Computed values

stannite Cu2BeSnS4, Be antisite on the Cu site, growth conditions most conducive to defect formation by r2SCAN with HSE06 band edges -> defect formation energy at the valence band maximum (q = +1) 0.01 eV, defect formation energy at the valence band maximum (q = 0) 1.14 eV
lithium nickel chloride Li2NiCl4 (Cmmm) by r2SCAN+U -> energy above the hull (EAH) 0.0 meV/atom, mass density 2.72 g/cm^3
In (I4/mmm), -2% uniaxial strain along [001] by LDA -> average DOS within approximately ±0.2 eV of the Fermi level 0.447 states/eV per atom, mean magnitude of the group velocity on the Fermi surface 14.65 10⁵ m/s, directionally averaged bare plasma frequency 10.43 eV, in-plane Drude plasma frequency 10.37 eV, intraband plasma energy for polarisation parallel to the c axis 10.54 eV, orientationally averaged ρλ figure of merit 7.169 10⁻¹⁶ Ω m²; vs measured: unstrained In (I4/mmm): plasma energy 10.9 eV (unrestricted Drude plus two-Lorentz fit)
yttrium vanadium germanide YV6Ge6 (Immm) by r²SCAN -> V–Ge nearest-neighbor distance 2.56 Å, nearest-neighbour spacing d(Ge–Ge) 2.65 Å, Y–Ge nearest-neighbor distance 2.88 Å